Calculations on Pt$_{2}$GaAl$_{2}$ intermetallic (P-3m1) with rev-vdW-DF2 yield a theoretical bandgap energy of 0.0 eV. Calculations on Cu3 P1 S4 (P-43m) with HSEsol yield a theoretical bandgap energy of 0.9 eV. With GW (G0W0@r²SCAN), we obtain for BaSrHf2O6 (Imm2) a theoretical bandgap energy of 6.0 eV. Calculations on the (11-20) surface of Ge4SiC3 (P3m1) (8.4 Å film) with DFT-PBE yield a theoretical bandgap energy of 0.0 eV. With DFT (r2SCAN), we obtain for CuPtF$_{6}$ (copper platinum fluoride) (P-1) a theoretical bandgap energy of 0.8 eV. With DFT-PBE, we obtain for SrMgSi (strontium magnesium silicide) (P-6m2) a theoretical bandgap energy of 0.0 eV. Calculations on Al3AsSe2S (Amm2) with hybrid DFT (HSE06) yield a theoretical bandgap energy of 2.9 eV. Calculations on Hf1 O2 S2 Zr1 (R3m) with hybrid DFT (HSE06) yield a theoretical bandgap energy of 1.8 eV. With DFT (r2SCAN), we obtain for SrSiP2 (I-42d) a theoretical bandgap energy of 1.5 eV. Calculations on HfZrC2 (P4/mmm) with DFT (r2SCAN) yield a theoretical bandgap energy of 0.0 eV. Calculations on NaPa3O8 (Pm-3m) with hybrid DFT (HSE06) yield a theoretical bandgap energy of 4.0 eV. With hybrid DFT (HSE06), we obtain for SnWO4 (I41/a) a theoretical bandgap energy of 3.5 eV. When SnWO4 (β, P213) is measured, the optical gap is 2.91 eV (powder, microcubes). With DFT (r2SCAN), we obtain for 1T-NiTe$_{2}$ a theoretical bandgap energy of 0.0 eV. In the lab, NiTe2 (P-3m1) shows a band gap of 0 eV (a metal, no gap). With hybrid DFT (HSE06), we obtain for Cd2 Cl2 S1 (I-4m2) a theoretical bandgap energy of 3.3 eV. Calculations on LiZnAs (lithium zinc arsenide) (P6$_{3}$mc) with hybrid DFT (HSE06) yield a theoretical bandgap energy of 1.4 eV. Experiment gives LiZnAs (F-43m) a band gap of 1.51 eV. With HSE06@PBE, we obtain for Al1 Ga2 P2 Sb1 (Cm) a theoretical bandgap energy of 1.4 eV. Calculations on zinc-blende CdS (F-43m) (at 4 GPa) with GW (G0W0@PBE) yield a theoretical bandgap energy of 2.1 eV. In the lab, CdS (sphalerite, F-43m) at ambient pressure shows a band gap of 2.4 eV. With hybrid DFT (HSE06), we obtain for Bi1 Br3 O3 Ra3 (Pnma) a theoretical bandgap energy of 5.0 eV. With DFT (r2SCAN), we obtain for KMg$_{2}$N$_{2}$ (potassium magnesium nitride) (C2/m) a theoretical bandgap energy of 0.0 eV. With HSE06@PBE, we obtain for NaSrSb (sodium strontium antimonide) (P-62m) a theoretical bandgap energy of 1.7 eV. With r²SCAN+rVV10, we obtain for Ge3 I8 Y8 (P2/m) a theoretical bandgap energy of 0.0 eV. With hybrid DFT (HSE06), we obtain for MgHgF4 (Cmmm) a theoretical bandgap energy of 4.1 eV. Calculations on Li2GaAlO4 (C2/m) with hybrid DFT (HSE06) yield a theoretical bandgap energy of 6.6 eV. Calculations on LiTaO3 (P6322) with DFT (r2SCAN) yield a theoretical bandgap energy of 3.7 eV. Experimentally, LiTaO3 (R3c) has a band gap of 4.71 eV (UV absorption edge). With r²SCAN+rVV10, we obtain for Ge1 Se1 Te3 Zr1 (P2$_{1}$/m) a theoretical bandgap energy of 0.3 eV. Calculations on InP (indium phosphide) (at 2 GPa) with GW (G0W0@PBE) yield a theoretical bandgap energy of 1.4 eV. In the lab, InP (cubic (-43m), F-43m) at ambient pressure shows a band gap of 1.35 eV. Calculations on Al$_{2}$O$_{3}$ (aluminum oxide) (Pbcn) with DFT-PBE yield a theoretical bandgap energy of 5.3 eV. In the lab, Al2O3 (phase not stated) shows a band gap of 9.0 eV. Calculations on Cu1 Lu1 Pb1 S1 Se2 (Cmcm) with an optimally tuned hybrid with spin-orbit coupling yield a theoretical bandgap energy of 2.0 eV. Calculations on Al2 Ga1 S2 Te2 (Pm) with hybrid DFT (HSE06) yield a theoretical bandgap energy of 0.9 eV. With DFT-PBE, we obtain for AlInP$_{2}$ (aluminum indium phosphide) (P-4m2) a theoretical bandgap energy of 1.6 eV. In experiments on Al0.5In0.5P (alloy, F-43m), the smallest direct gap is 2.61 eV (film, 6e+17 carriers per cm³, p-type cladding layer in laser structure, photoreflectance). With DFT (r2SCAN), we obtain for Na$_{2}$AuH$_{6}$ (sodium gold hydride) (Fm-3m) a theoretical bandgap energy of 0.0 eV. With DD-r²SCANH with spin-orbit coupling, we obtain for Zn2Al3Sb3Se2 (Imm2) a theoretical bandgap energy of 1.7 eV.